DFT results

Ba1 Fe1 Na2 O8 V2 (C2/m); r2SCAN+U (remark: has imaginary modes; without LO-TO splitting); highest Γ-point phonon frequency: 906 cm-1
Sr7CaRh2O12 (R32); PBEsol+U; highest polar longitudinal optical phonon frequency: 565 cm-1
KCd2IO6 (R3); r2SCAN; energy above the ground-state hull: 0.0 meV atom⁻¹; atomisation energy per atom: 3.15 eV per atom; calculated density: 5.63 g/cm3; SOC-corrected formation energy: -1.013 eV per atom
Ag1 Ba1 Sc1 Te3 (P21/m), (1 0 0) surface, terminated by Ag over Te, from the bulk band edges; r2SCAN+rVV10; E_vac − E_VBM: 4.48 eV
AgMg(110) in contact with AlF3(11−20); r2SCAN+rVV10; separation between the metal and substrate slabs: 1.60 angstrom
Cd1 Mg1 O2 (I-42d); r2SCAN; max. thickness-shear k²: 15.9 %; largest thin-film piezoelectric coefficient e_31,f: 0.93 C/m²; highest piezoelectric harvester figure of merit: 11.7 GPa
GaGeTe(0001) with a BaGeO3(001) overlayer; r2SCAN+rVV10; work of separation: 0.256 J/m2; shortest film–substrate distance: 3.19 angstrom; interface dipole potential: -0.329 eV
CrRu2Pt3 (Amm2); WC; DOS within ~0.4 eV of E_F: 1.090 states/eV per atom
Fe17 O18 (P-1); r2SCAN+U; ratio of bulk to shear moduli (K/G): 2.57; v_l: 6.66 km s⁻¹; transverse sound velocity: 3.37 km s⁻¹; Debye sound velocity v_D: 3.78 km s⁻¹; Debye temperature: 516 K; lower limit of lattice thermal conductivity: 1.6 W/mK
Sr2PO3N (Pnma), (101) surface, ending in 2 O over Sr; r2SCAN; Δz of surface O (positive away from the slab center): -0.11 angstrom
CdC2O2N2H6I2 (P-1), p-type conduction; HSE06 + spin-orbit coupling; thermoelectric power at 600 K and a carrier density of 1e+18 cm⁻³: 682 uV/K; thermoelectric power at 600 K and a carrier density of 1e+19 cm⁻³: 483 uV/K; thermoelectric power at 600 K and a carrier density of 1e+20 cm⁻³: 283 uV/K; thermoelectric power at 600 K and a carrier density of 1e+21 cm⁻³: 70 uV/K
Ag1 Fe1 S2 (I-42d); r2SCAN; elastic modulus c11: 85.9 GPa; elastic modulus c12: 60.9 GPa; elastic modulus c13: 57.8 GPa; elastic modulus c33: 75.2 GPa; elastic modulus c44: 19.4 GPa; elastic modulus c66: 21.7 GPa
Bi1 Ca1 Cl1 O2 (P21/m); r2SCAN+D3(BJ) (remark: without LO-TO splitting); highest Γ-point phonon frequency: 597 cm-1
C2 K1 La1 O6 (C2/c); r2SCAN; occupation n_3p per K atom: 6.0; occupied K 3p band center relative to the valence band maximum: -11.44 eV; occupation n_5d per La atom: 1.1; occupied La 5d band center relative to the valence band maximum: -3.88 eV; occupation n_4f per La atom: 0.2; occupied La 4f band center relative to the valence band maximum: -2.32 eV
zinc blende CdTe, Cd interstitial; HSE06 (remark: further charges may be stable); E(2+/+) - E_VBM: 1.39 eV; E_CBM - E(2+/+): 0.19 eV; E(+/0) - E_VBM: 1.44 eV; E_CBM - E(+/0): 0.14 eV
RbAlF4 (P4/mmm); r2SCAN; bulk modulus B_0: 65 GPa
F6 H1 Hf1 In1 (P1); HSE06; softest optical mode frequency at q = 0 (negative if unstable): 31.59 cm-1
MgScTiCSn (Pmmm), +1.5% uniaxial strain along [010]; MACE-MPA-0 (machine-learned potential); softest optical mode frequency at q = 0 (negative if unstable): 100.1 cm-1
Ag2 Be2 F7 K1 (R32); r2SCAN shifted to the HSE06 gap; energy at which direct absorption first reaches 1 per micrometre: 4.97 eV; calculated absorption onset relative to the band gap: 0.66 eV; energy at which direct absorption first reaches 10 per micrometre: 6.23 eV; direct optical absorption coefficient α at λ = 589 nm: 0.00 per μm; η_max of an ideal 0.5 μm thick solar cell (direct transitions only): 0.0 %
Pb2 Pd1 Pt2 (R-3m); PET-OMat-S (machine-learned potential); softest optical mode frequency at q = 0 (negative if unstable): 69.81 cm-1
Cd1 Mg3 O4 (P-6m2); SevenNet-l3i5 (machine-learned potential); bulk modulus B_0: 121 GPa
Ca0.1Ba0.9WO4 (I41/a), random substitutional alloy; HSE06; calculated energy band gap: 6.24 eV
Ag2 F8 Pd1 (P21/c); r2SCAN; energy above the ground-state hull: 32 meV atom⁻¹; atomisation energy per atom: 2.89 eV per atom; calculated density: 5.62 g/cm3
PdTe2 (P-3m1); r2SCAN+rVV10; modulus of rigidity: 26.6 GPa; Young's modulus: 70.0 GPa; Poisson's ratio (μ): 0.32; calculated density: 8.18 g/cm3; bulk modulus: 60.4 GPa; elastic anisotropy (universal index): 0.97 [expt.: density = 8.3 g/cm³ (Cd(OH)2 (C6) type, single crystal, X-ray density), bulk modulus = 62.9 GPa (trigonal layered CdI2-type, powder, 300 K, high-pressure XRD)]
Co2 La2 Pb1 Si1 (P4mm); r2SCAN; softest optical mode frequency at q = 0 (negative if unstable): 82.67 cm-1
Ca1 Ge1 Mg1 (Pnma); r2SCAN; average second-order on-site IFC of Ca atoms: 65 N/m; average second-order on-site IFC of Mg atoms: 75 N/m; average second-order on-site IFC of Ge atoms: 85 N/m
hexagonal CdSe(11-20) with a MoC(10-10) overlayer; r2SCAN+rVV10; shortest film–substrate distance: 1.96 angstrom; interface dipole potential: 0.70 eV
HfS3 (P21/m), F on S's site, site 2e at 0.74 0.25 0.45; HSE06 (remark: further charges may be stable); E(+/0) - E_VBM: 1.87 eV; E_CBM - E(+/0): 0.10 eV
Ba4Ta6O13 (I4/mmm); r2SCAN; calculated density: 9.38 g/cm3; energy above the convex hull of competing phases: 70 meV atom⁻¹; atomisation energy per atom: 6.93 eV per atom; electronic DOS g(E_F): 0.18 per eV per atom
C4 N6 (Cmce); r2SCAN; electronic dielectric permittivity ε_el (r2SCAN meta-GGA): 2.85
Ti8CN (Fm-3m); OFR2; atomic volume: 14.6 Å3/atom
CaMn2I6 (P-31m); r2SCAN+U+rVV10; ΔH_f: -1.17 eV per atom